Computed values

compound	symmetry	case	functional	mean atomic volume [Å^3/atom]	observed
Fe3P	Pnma	-	GGA-PBE	11.4	-
BAsTe3	R3c, rhombohedral	-	r²SCAN+rVV10	30.8	-
Sc3AsSe2I2	Immm	-	HSE06+D3	26.1	-
Nb6GaSb (niobium gallium antimonide)	P-4m2, tetragonal	2 + 2 superlattice	GGA-PBE	18.0	-
ScGaN2	P3m1	-	PET-OMat-S (machine-learned potential)	13.2	-
VMoCSi	P3m1, trigonal	-	GGA-PBEsol	11.7	-
Mn-Ni-Rh-Pd compound Mn4NiRh2Pd	I4/mmm, tetragonal	-	r2SCAN meta-GGA	13.9	-
LaZnSi	I41md	-	r2SCAN meta-GGA	22.4	-
Cs2LiAlH6	P-3m1	-	r2SCAN meta-GGA	16.2	-
Ni-Ga compound Ni2Ga3	P-3m1, trigonal	-	GGA-PBEsol	13.5	volume = 13.89 Å³/atom (diffraction)
CsBaF3	R3c	-	r2SCAN meta-GGA	24.9	-
MgTa3H4 (magnesium tantalum hydride)	C2/m, monoclinic	-	r2SCAN meta-GGA	10.5	-